First-principles data

Compound  Symmetry  System  Functional  Remark  Result  measured
TaNiPt2  I4/mmm  -  DFT-r2SCAN  -  density ρ 18.06 g cm⁻³; crystal binding energy relative to isolated atoms 6.68 eV atom⁻¹; DOS at the Fermi level 0.39 per eV per atom  -
half-Heusler ZrPdSn  -  -  DFT-HSE06  -  theoretical E_g^dir 1.46 eV; density ρ 8.25 g cm⁻³  density = 8.32 g/cm³ (AgAsMg type, powder, X-ray density)
monoclinic niobium vanadium oxide (NbVO5)  Cc  +3% [001] uniaxial strain  DFT-PBE  -  maximum first-shell bond length around niobium 2.271 Å; ⟨ε_⊥⟩ -0.616 %  -
K2NiF6  Fm-3m  -  DFT-HSE06  -  theoretical bandgap 4.59 eV  -
tetragonal Cu3Ga3SiSe8  P-4  -  DFT-r2SCAN  -  largest eigenvalue of κ_lat (r2SCAN, phonon BTE, T = 300 K) 6.45 W/mK; κ-weighted median phonon MFP (r2SCAN, BTE, 300 K) 192.7 nm; isotropic average of the lattice thermal conductivity tensor at 300 K without isotopic disorder (phonon Boltzmann equation, r2SCAN meta-GGA) 6.02 W/mK; four-phonon scattering fraction for heat-carrying modes at 300 K from the Boltzmann transport equation with r2SCAN 10 %  -
cubic aluminium antimonide  F-43m  lattice parameters set to GaSb values  SevenNet-l3i5 (machine-learned potential)  -  G_Hill 14.74 GPa; polycrystalline Young's modulus (Hill) 40.69 GPa; elastic stiffness c11 70.50 GPa; elastic stiffness c12 49.77 GPa; elastic stiffness c44 18.66 GPa; Hill-averaged Poisson ratio 0.380  unstrained AlSb (F-43m): shear modulus = 31.9 GPa, Young's modulus = 83 GPa (polycrystal, 298 K), Poisson's ratio = 0.268 (isotropic average of measured elastic constants); unstrained AlSb (cubic, F-43m): C12 = 43.4 GPa, C44 = 40.7 GPa; unstrained AlSb (sphalerite, F-43m): C11 = 89.39 GPa (300 K, ultrasonic wave propagation)
cubic cupric selenide  F-43m  -  PBE+D3(BJ)  -  V/N 19.8 Å³/atom  CuSe (P63/mmc): volume = 19.31 Å³/atom (diffraction)
trigonal cesium copper oxide (CsCu3O2)  P-3m1  -  DFT-PBE  -  density ρ 4.38 g cm⁻³; decomposition energy ΔE_d (compound minus competing phases) -36 meV atom⁻¹; crystal binding energy relative to isolated atoms 3.66 eV atom⁻¹  -
C-doped Al3Ga33N36  -  -  VASP (PBE+U)  -  E_t − E_v 0.9557 eV; hole capture barrier ΔE_b 0.263 eV; log10 hole capture coefficient -7.34 cm³/s; temperature position of the DLTS peak 447 K  -
filled skutterudite CeOs4P12  -  -  DFT-PBEsol  -  theoretical bandgap 0.23 eV  optical gap = 0.3 eV (filled skutterudite, optical)
ScAlN2  R-3m  +1.12% shear strain between [0001] and [11-20]  DFT-PBE  -  theoretical bandgap 0.78 eV  -
KNaSe3  Cmc21  -  r2SCAN+rVV10  -  frequency of the lowest-lying optical mode 46 cm^-1; highest phonon frequency at Γ with the non-analytical term correction 258 cm^-1; total width of the hyperbolic bands 99 cm^-1  -
monoclinic Na(NH3)I  P21/m  -  r2SCAN+rVV10  -  frequency of the lowest-lying optical mode 43 cm^-1; highest phonon frequency at Γ with the non-analytical term correction 3524 cm^-1; vibrational frequency of sodium moving in phase with its own copies 160 cm^-1  -
Co2V4O13  C2/m  -  r2SCAN+U  -  density ρ 4.21 g cm⁻³; decomposition energy ΔE_d (compound minus competing phases) 49 meV atom⁻¹  -
3R-copper(I) gallium oxide  -  +1.2% [0001] uniaxial strain  DFT-PBEsol  without LO-TO splitting  top zone-centre optical mode 687 cm^-1  unstrained CuGaO2 (rhombohedral delafossite, R-3m): highest zone-centre phonon = 729 cm⁻¹ (Raman spectroscopy)
rutile-type palladium difluoride  -  -  DFT-PBEsol  -  lowest Γ-point phonon frequency excluding acoustic modes (imaginary reported as negative) 24.54 cm^-1  -